crystal; symmetry; system; theory; volume [Å3/atom]; experiment
blue vitriol (CuSO₄·5H₂O); -; -; vdW-DF-cx; 8.6; volume = 8.72 Å³/atom (diffraction)
BaLaZn₄; P6/mmm; -; AM05; 24.0; -
WRh3; P63/mmc; -; HSEsol; 13.5; volume = 14.00 Å³/atom (diffraction)
FeGa₅Y₃; P6̄2m; -; PBEsol; 18.7; -
Br₈Na₃PdTl₃; C2/m; -; r2SCAN+rVV10; 30.8; -
HfS; I41md; -; BEEF-vdW; 17.2; -
BaP₂Pd₅; Immm; -; r2SCAN; 17.9; -
PbSeTeZn; R3m; -; PBEsol+D3(BJ); 32.8; -
Al₄Ca₂Ge₂Ni; I4/mmm; -; r2SCAN; 18.9; -
Al₂As₂GaSb; I4̄m2; +2.25% uniaxial strain along [100]; PET-OMat-S (machine-learned potential); 26.1; -
GeHfO₃₂W₇Y₇; P1; -; r2SCAN+U; 12.6; -
AgCu₃; I4/mmm; -; r2SCAN; 12.9; -
AuLa₂Ni₄P₃; P4̄m2; -; r2SCAN; 16.1; -
AgBa₃Bi₂O₉; P3̄m1; -; r2SCAN; 15.5; -
AsSeTa; Immm; -; PBEsol; 18.4; -
CdGeSeTe; P3m1; -; r2SCAN+rVV10; 28.1; -